| Crystal | Space group | System | Theory | Remark | Result | lab value |
|---|---|---|---|---|---|---|
| Mn2YBiO6 | R3 | on the lattice of Mg2YBiO6 | HISS | - | maximum local spin moment 4.320 Bohr magnetons | - |
| Sr<sub>2</sub>MnI<sub>6</sub> | No. 162 | - | r²SCAN+rVV10 | - | maximum local spin moment 4.667 Bohr magnetons | - |
| VRhPd<sub>6</sub> | No. 123 | - | MS-PBEl | doubtful: the cells may be in different spin or electronic states, so their differences needn't come from the stated change | maximum local spin moment 1.568 Bohr magnetons | - |
| H4NiO2Br2 | C2/m | - | PBEsol+SOC | - | maximum local spin moment 1.451 Bohr magnetons; largest single-atom μ<sub>orb</sub> (magnitude) 0.111 Bohr magnetons | - |
| Ta<sub>2</sub>VO<sub>6</sub> | No. 162 | - | HSE06 hybrid DFT | - | maximum local spin moment 2.648 Bohr magnetons | - |
| LaCmBr<sub>3</sub>Cl<sub>3</sub> | No. 174 | uniaxial strain ε = +3% along [11-20] | DFT (PBEsol) | - | maximum local spin moment 6.729 Bohr magnetons; strain energy per atom 2.054 meV/atom; uniaxial tensile stress (negative in compression) 0.857 GPa | - |
| NiTa<sub>2</sub>O<sub>6</sub> | No. 12 | - | PBEsol+U | - | maximum local spin moment 1.820 Bohr magnetons | NiTa2O6 (P42/mnm): ordered moment 1.93 μB (for Ni, at 2 K, by neutron diffraction, on a powder) |
| Ba<sub>2</sub>IrCuO<sub>6</sub> | No. 87 | under biaxial strain of +3% in the (100) plane | HSE06 hybrid DFT | doubtful | maximum local spin moment 1.656 Bohr magnetons | - |
| CoCu<sub>3</sub> | No. 221 | ferromagnetic alignment | HSE06 hybrid DFT | - | maximum local spin moment 1.903 Bohr magnetons | - |
| MgCoO<sub>3</sub> | No. 148 | - | DFT (PBEsol) | - | maximum local spin moment 0.705 Bohr magnetons | - |
| KNiRhCl<sub>6</sub> | No. 149 | - | rMGGAC | - | maximum local spin moment 1.660 Bohr magnetons | - |
| CrCoB(110) surface | No. 69 | film 7.1 angstroms in thickness | r2SCAN meta-GGA | doubtful: differences from other cells or methods may come from unequal k-meshes, smearings or other settings | maximum local spin moment 3.012 Bohr magnetons | - |
| NiF<sub>3</sub> | No. 148 | - | HSE12 | - | maximum local spin moment 1.584 Bohr magnetons | - |
| RbCuCl<sub>3</sub> | No. 15 | neutral vacant Cl site (site 2 of 3), 40 atoms per supercell | DFT (PBEsol) | - | maximum local spin moment 0.504 Bohr magnetons | - |
| VMoSSe₃ | P3m1, no. 156 | - | HSE06+D3(BJ) | - | maximum local spin moment 1.141 Bohr magnetons | - |
| sanguite (KCuCl<sub>3</sub>) | No. 14 | (001) facet, film 8.6 angstroms in thickness | HSE06 hybrid DFT | not the ground state | maximum local spin moment 0.620 Bohr magnetons | - |
| K2MnCl4Br2 | I4/mmm | +2.4% uniaxial strain along [001], other dimensions held | DFT (PBEsol) | - | maximum local spin moment 2.881 Bohr magnetons; MCA energy (positive for easy-axis anisotropy) -0.035 meV/atom; uniaxial magnetocrystalline anisotropy constant K<sub>u</sub> (positive for easy axis) -0.211 MJ/m³; M<sub>orb</sub> for the most magnetic atomic species -0.004 Bohr magnetons; strain energy per atom 0.771 meV/atom; uniaxial tensile stress (negative in compression) 0.501 GPa | - |
| RbGeVCl<sub>6</sub>(11-20) surface | No. 149 | film 6.5 angstroms in thickness | DFT-LDA | - | maximum local spin moment 1.887 Bohr magnetons | - |
| Ca<sub>2</sub>CuAgCoO<sub>2</sub>S<sub>2</sub> | No. 119 | - | HSE06 hybrid DFT | doubtful | maximum local spin moment 2.650 Bohr magnetons | - |
| CoCu | No. 221 | - | r2SCAN meta-GGA | - | maximum local spin moment 1.875 Bohr magnetons | - |
| V2CdBr6 | - | sheet | r²SCAN+D3(BJ) | - | maximum local spin moment 2.714 Bohr magnetons | - |
| TiWS<sub>2</sub>Te<sub>2</sub> | No. 187 | uniaxial strain ε = +1% along [11-20] | r²SCAN+rVV10 | - | maximum local spin moment 0.097 Bohr magnetons; strain energy per atom 0.920 meV/atom; uniaxial tensile stress (negative in compression) 1.351 GPa | - |
| VB2F8 | C2/m | - | rev-vdW-DF2 | - | maximum local spin moment 2.694 Bohr magnetons | - |
| TaRuO<sub>4</sub>(110) surface | No. 109 | film 9.6 angstroms in thickness | r²SCAN+rVV10 | - | maximum local spin moment 0.779 Bohr magnetons | - |
| Mn<sub>5</sub>SeTe<sub>4</sub> | No. 119 | collinear AFM, moments changing sign from one (100) plane to the next | DFT (PBEsol) | - | maximum local spin moment 4.101 Bohr magnetons; ΔE vs. FM start -237.7 meV per Mn atom | - |
| CaVO<sub>2</sub> | No. 12 | - | PBEsol+SOC | - | maximum local spin moment 2.233 Bohr magnetons; largest single-atom μ<sub>orb</sub> (magnitude) 0.028 Bohr magnetons | - |
| FeIn<sub>2</sub>SnO<sub>6</sub> | No. 148 | ferromagnetic configuration | HSE06 hybrid DFT | - | maximum local spin moment 3.686 Bohr magnetons | - |
| Mn<sub>2</sub>Fe<sub>3</sub> | No. 12 | - | r2SCAN meta-GGA | - | maximum local spin moment 2.581 Bohr magnetons | - |
| C<sub>12</sub>H<sub>14</sub>MnN<sub>4</sub>O<sub>14</sub> | No. 2 | under 0.5 GPa | PBE0-1/3 | - | maximum local spin moment 4.523 Bohr magnetons | - |
| ZnMnAsO | P4/nmm | spins parallel | SOGGA | - | maximum local spin moment 3.818 Bohr magnetons | - |
| CrCl3 | Pm-3m | - | DFT (PBEsol) | doubtful | maximum local spin moment 3.893 Bohr magnetons | CrCl3 (vacancy-ordered CdCl2 type): ordered moment 3 μB (for Cr) |
| CrAlF<sub>6</sub> | No. 123 | ordered P4/mmm structure with 33% unlike-atom pairs | HLE17 | - | maximum local spin moment 2.876 Bohr magnetons | - |